At the VASP (PBEsol with hybrid band edges) level, diamond (C), doped with 10^18.75 cm⁻³ Be, grown at 900 °C with 10^−3 bar of hydrogen, annealed at 575 °C (remark: hydrogen from H2 or its compound with the anion, whichever gives it the lower chemical potential) shows a supersaturation (μ − μ_sat) of 3.57 eV.

According to PBEsol, wurtzite AlN [P63mc] (+2.4% biaxial strain in the (0001) plane) has a lowest zone-center optical phonon frequency (negative if imaginary) of 242.6 1/cm, a mean phonon thermal conductivity κ_ph at a temperature of 300 K of 236.2 W/m-K, a 300 K lattice thermal conductivity (LTC) transverse to the c axis of 238.4 W/m-K, a c-axis component of the lattice thermal conductivity tensor at 300 K of 231.8 W/m-K and a lattice thermal conductivity (κ_xx + κ_yy + κ_zz)/3 at 300 K with one isotope per element of 236.4 W/m-K. Measurements on unstrained AlN (P63mc) find a thermal conductivity of 170 W/(m K) (packaging material) and a thermal conductivity of 180 W/(m K) (ceramic, sintered).

According to PET-OMat-S (machine-learned potential), Sc2InN3 [I4/mmm] has a mean phonon thermal conductivity κ_ph at a temperature of 300 K of 13.11 W/m-K, a 300 K lattice thermal conductivity (LTC) transverse to the c axis of 14.93 W/m-K and a lattice thermal conductivity (κ_xx + κ_yy + κ_zz)/3 at 300 K with one isotope per element of 13.12 W/m-K.

At the PBEsol level, Sb2AlNAs2 [I-4m2] shows an E_form of 0.27 eV atom⁻¹.

At the LDA level, Li2O [Fm-3m] (+1% biaxial strain in the (001) plane) shows a calculated min. direct gap of 5.681 eV.

At the PBEsol level, TiSiC2 [P3m1] shows an E_form of -0.12 eV atom⁻¹.

According to r²SCAN, B2 NdZn has a D_calc of 7.05 g cm⁻³, an energy above the convex hull of competing phases of -17 meV atom⁻¹ and a N(E_F) of 1.04 per eV per atom.

According to r²SCAN, Mg7Si2O8(OH)6 [P6_3] has a V/N of 8.8 Å³ per atom. Measurements on it find a volume of 8.81 Å³/atom (diffraction).

According to r²SCAN+rVV10, Ba4SbCl5 [Immm] has a V/N of 37.5 Å³ per atom.

According to HSE06, a neutral Al vacancy defect (next to 1 P and 3 Sb) in ordered AlP0.5Sb0.5 [R3m] (28-atom supercell) has a highest spin moment of any atom of 0.107 μ_B.

According to PBEsol, B2 MgAg [Pm-3m] (under 15 GPa pressure) has a V/N of 15.3 Å³ per atom. Experimentally, MgAg (Pm-3m) at ambient pressure has a volume of 18.16 Å³/atom (diffraction).

At the GLLB-SC level, ordered GeSe0.5Te0.5 [Cm] ((010) biaxial strain, ε = +2%) shows a hole effective mass (harmonic mean over directions) of 0.284 m0.

According to PBEsol, Sc2GaN3 [I4/mmm] (uniaxially strained by -3% along [001]) has a V/N of 10.5 Å³ per atom.

At the PBEsol level, ordered Ga0.5Sc0.5N [R3m] (lattice fixed to that of GaAlN2) shows a lowest zone-center optical phonon frequency (negative if imaginary) of 85.27 1/cm.

According to PBEsol, at 300 K with vibrations, Hf6IrAl2 [P-62m] has a PBEsol volume at 300 K including vibrational effects of 19.74 Å³ per atom.

According to GW (G0W0@HSE06), CsCaSb [P4/nmm] (start: HSE06) has a calculated band gap E_g of 2.86 eV.

According to r²SCAN, Zr5ZnGe3 [P6_3/mcm] has a V/N of 18.9 Å³ per atom.

At the r²SCAN level, SrPd3Tl2 [P6mm] shows an E_form of -0.48 eV atom⁻¹.

At the PBEsol level, cubic boron monoarsenide [F-43m] (under 9 GPa pressure) shows a calculated min. direct gap of 3.334 eV. Experiment gives BAs (zinc blende, F-43m) at ambient pressure a smallest direct gap of 4.12 eV (300 K, spectroscopic ellipsometry).

At the r²SCAN level, AgCuZnO4 [Imma] shows a total magnetic moment per atom of 0.00 μB per atom.

At the r²SCAN level, MoRuSi [Pnma] shows a D_calc of 8.94 g cm⁻³, an energy of cohesion of 5.93 eV atom⁻¹ and a N(E_F) of 0.50 per eV per atom.

According to rev-vdW-DF2, lithium perchlorate [Cmcm] has a D_calc of 2.56 g cm⁻³. Measurements on LiClO4 (Pnma) find a density of 2.43 g/cm³ (given as specific gravity).

According to perturbation theory (r²SCAN), Cu2PdWSe4 [P-42m] (temperature: 300, bands: hse06, carriers: electrons, doping: 19) has an ε_inf specified in the AMSET settings of 8.2.

According to PET-MAD, harmonic (on a structure that the potential relaxed and DFT didn't), Ba2BiF [Cmcm] has a lowest zone-center optical phonon frequency (MLIP, imaginary shown as negative) of 40 1/cm, a highest Γ-point phonon frequency without LO-TO splitting (machine-learning potential) of 254 1/cm, a phonon ω_min over cell-doubling q (ML potential, < 0 if imaginary) of 21 1/cm, a largest imaginary phonon frequency from a machine-learning potential (given as negative, 0 if none) of 0 1/cm, a phonon ω_max (MLIP) of 277 1/cm and a first moment of the normalised phonon DOS from a machine-learned potential of 112 1/cm.